Computed values

## ilmenite-type magnesium metasilicate (MgSiO3), at 3 GPa
PET-OMAD-S (machine-learned potential) results
entropy at 298.15 K: 53.80 J/(mol K)
observed: MgSiO3 (R-3) at ambient pressure: standard entropy = 53.7 J/(mol K) (298.15 K, thermal relaxation calorimetry)

## hexagonal tantalum diboride (TaB2)
PET-OMAD-S (machine-learned potential) results
entropy at 298.15 K: 48.39 J/(mol K)
observed: standard entropy = 44.4 J/(mol K) (298 K)

## In4As3Sb [P3m1]
DFT-PBEsol results
entropy at 298.15 K: 328.08 J/(mol K)

## AlB2-type VB2 [P6/mmm]
DFT-PBE results
entropy at 298.15 K: 31.92 J/(mol K)
observed: standard entropy = 30.12 J/(mol K) (298.15 K)

## NaScS2 [R-3m]
PET-OMAD-S (machine-learned potential) results
entropy at 298.15 K: 111.36 J/(mol K)

## SrZn2As2 [P-3m1]
DFT-PBEsol results
entropy at 298.15 K: 187.15 J/(mol K)

## Ga2AlP2Sb [P3m1]
PET-OMAD-S (machine-learned potential) results
entropy at 298.15 K: 176.28 J/(mol K)

## D022 NbAl3 [I4/mmm]
PET-OMAD-S (machine-learned potential) results
entropy at 298.15 K: 94.72 J/(mol K)

## alpha-lithium metagallate (LiGaO2)
PET-OMAD-S (machine-learned potential) results
entropy at 298.15 K: 67.64 J/(mol K)

## hexagonal titanium diboride (TiB2)
PET-OMAD-S (machine-learned potential) results
entropy at 298.15 K: 27.948 J/(mol K)
observed: standard entropy = 28.5 J/(mol K) (298.15 K)

## Al3P2As [P3m1]
PET-OMAD-S (machine-learned potential) results
entropy at 298.15 K: 143.16 J/(mol K)

## SrGaGeH [P3m1]
DFT-PBEsol results
entropy at 298.15 K: 114.36 J/(mol K)

## hexagonal PtSn
PET-OMAD-S (machine-learned potential) results
entropy at 298.15 K: 83.16 J/(mol K)

## hexagonal dilithium peroxide [P6_3/mmc]
PET-OMAD-S (machine-learned potential) results
entropy at 298.15 K: 1.808 k_B per atom
observed: standard entropy = 13.5 cal/(mol K) for Li2O2 (hexagonal)

## cassiterite (tin(IV) oxide) (SnO2), started as Pnnm
DFT-PBEsol results
entropy at 298.15 K: 56.10 J/(mol K)
observed: standard entropy = 49.04 J/(mol K) (298.15 K)

## Ga3P2As [P3m1]
DFT-PBEsol results
entropy at 298.15 K: 171.54 J/(mol K)

## A-type Y2O3 [P-3m1]
PET-OMAD-S (machine-learned potential) results
entropy at 298.15 K: 106.20 J/(mol K)
observed: Y2O3 (phase not stated): standard entropy = 23.69 cal/(mol K) (298.15 K, includes estimated entropy below lowest measured temperature, cryogenic calorimetry)

## wurtzite zinc telluride (ZnTe) [P6_3mc]
DFT-PBEsol results
entropy at 298.15 K: 82.24 J/(mol K)
observed: ZnTe (zincblende, F-43m): standard entropy = 77.8 J/(mol K) (298 K)

## CaGaGeH [P3m1]
PET-OMAD-S (machine-learned potential) results
entropy at 298.15 K: 110.88 J/(mol K)

## AlB2-type ScB2 [P6/mmm], at 10 GPa
PET-OMAD-S (machine-learned potential) results
entropy at 298.15 K: 31.77 J/(mol K)

## CaMg2Bi2 [P-3m1]
DFT-PBEsol results
entropy at 298.15 K: 201.35 J/(mol K)

## Pb2SnS3 [P-3m1]
DFT-PBEsol results
entropy at 298.15 K: 263.64 J/(mol K)

## BAlSb2 [R3m]
PET-OMAD-S (machine-learned potential) results
entropy at 298.15 K: 112.36 J/(mol K)

## NaHF2 (sodium hydrogen fluoride) [R-3m]
PET-OMAD-S (machine-learned potential) results
entropy at 298.15 K: 89.28 J/(mol K)
observed: standard entropy = 90.9 J/(mol K) (298 K)